At the DFT-r2SCAN level, AgCrGeS4 (Pm) shows a volume of 20 Å³/atom.

According to Stillinger-Weber (force field), zinc-blende HgSe (F-43m) (at 6 GPa) has a volume of 25 Å³/atom. Experiment gives HgSe (F-43m) at ambient pressure a volume of 28.07 Å³/atom (diffraction).

At the DFT-r2SCAN level, Gd2Pt6Cu2B (Amm2) shows a volume of 16 Å³/atom.

According to DFT-r2SCAN, MoPdP8 (P-31c) has a volume of 15 Å³/atom.

At the DFT-r2SCAN level, Ba2Mg2Hg (I4/mmm, no. 139) shows a volume of 38 Å³/atom.

At the DFT-r2SCAN level, cuprite (Cu2O) (at 5 GPa) shows a volume of 12 Å³/atom. Measurements on Cu2O (Pn-3m) at ambient pressure find a volume of 12.96 Å³/atom (diffraction).

At the PET-OMAD-S (machine-learned potential) level, BaAlGeH (P3m1, no. 156) shows a volume of 21 Å³/atom. Measurements on it find a volume of 21.32 Å³/atom (300 K, diffraction).

At the r2SCAN+U level, Li5Co3O8 (F222, no. 22) shows a volume of 8 Å³/atom.

At the DFT-PBE level, vacancy-ordered double perovskite Rb2TiBr6 shows a volume of 35 Å³/atom.

According to DFT-PBEsol, LaHg2 (P6/mmm, no. 191) has a volume of 25 Å³/atom. Experimentally, it has a volume of 25.83 Å³/atom (diffraction).

According to MACE-MPA-0 (machine-learned potential), La2ScAlO6 (P4/mmm) has a volume of 12 Å³/atom.

At the rVV10 level, NbSe2Br2 (C2/m, no. 12) shows a volume of 26 Å³/atom. In experiments on it, the volume is 25.58 Å³/atom (293 K, diffraction).

At the DFT-r2SCAN level, Ga6Ge2SiS3 (I-42d, no. 122) shows a volume of 22 Å³/atom.

According to DFT-r2SCAN, cubic BaFeO3 (Pm-3m) has a volume of 12 Å³/atom. As measured, BaFeO3 (R3m) has a volume of 13.08 Å³/atom (293 K, diffraction).

According to DFT-r2SCAN, Co2Sn3Te3 (R-3, no. 148) has a volume of 24 Å³/atom.

According to PET-OMAD-S (machine-learned potential), TiTaAl2 (P4/mmm, no. 123) has a volume of 16 Å³/atom.

At the DFT-PBEsol level, NiGa (R-3m, no. 166) shows a volume of 12 Å³/atom. Experiment gives NiGa (Pm-3m) a volume of 12.02 Å³/atom (diffraction).

At the r2SCAN+rVV10 level, Re2Sb4O13 (P21/c, no. 14) shows a volume of 16 Å³/atom. In the lab, Re2Sb4O13 (P-1) shows a volume of 15.76 Å³/atom (295 K, diffraction).

According to DFT-r2SCAN, HfIrSi (P-62m) has a volume of 16 Å³/atom.

At the DFT-r2SCAN level, Ca2TiF6 (P-3m1, no. 164) shows a volume of 13 Å³/atom.

At the DFT (LDA) level, ordered Cd0.5Hg0.5S (P3m1, no. 156) shows a volume of 24 Å³/atom.

According to r2SCAN+U, NiRe2O8 (P-3m1, no. 164) has a volume of 16 Å³/atom.

At the DFT-r2SCAN level, Mn2Fe2PtZn (P4/nmm, no. 129) shows a volume of 14 Å³/atom.

At the EAM (force field) level, TaW2Ti (Pmmm) shows a volume of 17 Å³/atom.

According to DFT-PBE, B3 AlP has a volume of 21 Å³/atom.

According to r2SCAN+rVV10, Ag17Te2 (P-1) has a volume of 19 Å³/atom.

According to r2SCAN+D3(BJ), RbN3 (P4/mmm, no. 123) has a volume of 19 Å³/atom.

At the DFT-r2SCAN level, baddeleyite-type TaON shows a volume of 11 Å³/atom. Experimentally, it has a volume of 10.66 Å³/atom (diffraction).

At the r2SCAN+rVV10 level, CrVO5 (Pnma, no. 62) shows a volume of 12 Å³/atom.

At the r2SCAN+rVV10 level, K2P4S11 (P1, no. 1) shows a volume of 24 Å³/atom.

At the r2SCAN+rVV10 level, CsMnHfAsS2 (Cmcm, no. 63) shows a volume of 25 Å³/atom.

At the DFT-HSE06 level, Cs2PdBr2Cl3 (I4/mmm, no. 139) shows a volume of 37 Å³/atom.